Computed values

Compound & Space group & System & Method & Remark & Result & experiment \\
\hline
Al3Ba3Ge2H3Si & #146 & - & r²SCAN+D3(BJ) & - & directional harmonic mean hole mass ⟨1/mh*⟩⁻¹ 0.737 m_e & - \\
β-Sn & I41/amd & +1.5% biaxial strain in the (001) plane & PBE & - & lowest optical phonon frequency at Γ (imaginary shown as negative) 31.67 cm⁻¹ & - \\
disodium telluride (Na2Te) & #225 & - & PBE+D3(BJ) & - & cell volume per atom 31 Å3/atom & volume 32.60 Å³/atom (diffraction) \\
NaIn & Fd-3m & +1.2% biaxial strain in the (001) plane & PBEsol & doubtful & bulk resistivity at room temperature 26 μΩ·cm & - \\